fluorite-type CoSi2 (Fm-3m) by GFN1-xTB (tight binding) -> mean atomic volume 13.7 Å³ per atom; vs measured: volume 12.87 Å³/atom (diffraction)
rubidium nickel phosphide Rb2NiP2 (Cmcm) by r2SCAN+rVV10 -> mean atomic volume 26.2 Å³ per atom
LuOCl (P4/nmm) by r²SCAN -> mean atomic volume 16.3 Å³ per atom
potassium indium oxide KInO2 (R-3m) by r²SCAN -> mean atomic volume 14.5 Å³ per atom
InBN2 (P-4m2) by LDA -> mean atomic volume 9.6 Å³ per atom
graphite (C) (P63/mmc), -4.5% strain applied along the [11-20] axis by r2SCAN+rVV10 -> mean atomic volume 8.3 Å³ per atom; vs measured: unstrained C (P63/mmc): volume 8.82 Å³/atom (diffraction)
thallium chloride TlCl (Cmcm) by r2SCAN+rVV10 -> mean atomic volume 29.4 Å³ per atom; vs measured: TlCl (Pm-3m): volume 29.68 Å³/atom (diffraction)
rutile-type SiO2, -3.6% strain applied along the [110] axis by GGA-PBEsol -> mean atomic volume 7.6 Å³ per atom; vs measured: unstrained SiO2 (P42/mnm): volume 7.75 Å³/atom (diffraction)
cubic BP by MS2 -> mean atomic volume 11.6 Å³ per atom; vs measured: volume 11.68 Å³/atom (diffraction)
InAlSb2 (P-4m2) by PBE+D4 -> mean atomic volume 31.8 Å³ per atom
vacancy-ordered double perovskite Cs2ZrI6 by r2SCAN+rVV10 -> mean atomic volume 43.3 Å³ per atom
lanthanum ruthenium boride LaRuB (P4/nmm) by GGA-PBE -> mean atomic volume 20.9 Å³ per atom
zinc-blende CdTe (F-43m), -3% strain applied along the [111] axis by GGA-PBEsol -> mean atomic volume 33.8 Å³ per atom; vs measured: unstrained CdTe (F-43m): volume 34.01 Å³/atom (diffraction)
radium silver tin selenide RaAg2SnSe4 (I222) by r2SCAN+rVV10 -> mean atomic volume 28.8 Å³ per atom
MgB2C2 (Pnnm) by HSE -> mean atomic volume 9.2 Å³ per atom
Sr-Rh-Ir compound SrRhIr (Imma) by r²SCAN -> mean atomic volume 19.0 Å³ per atom
Hf2GeSiO8 (I-4) by MACE-MPA-0 (machine-learned potential) -> mean atomic volume 10.3 Å³ per atom
Ba-Zn compound BaZn (R-3m) by LDA -> mean atomic volume 30.1 Å³ per atom
BaSrYPaO6 (R3) by r²SCAN -> mean atomic volume 16.3 Å³ per atom
zirconium nitride Zr3N (P63/mmc) by GGA-PBEsol -> mean atomic volume 17.6 Å³ per atom
Rb2NaGaAs2 (Pmma) by rev-vdW-DF2 -> mean atomic volume 32.1 Å³ per atom
Na2CuSiO4 (P42/m) by r²SCAN -> mean atomic volume 12.3 Å³ per atom
magnesium nickel oxide Mg4Ni3O8 (I4/mmm) by r2SCAN+U+rVV10 -> mean atomic volume 9.5 Å³ per atom
Ba8CaTe3O18 (C2/c) by r²SCAN -> mean atomic volume 15.9 Å³ per atom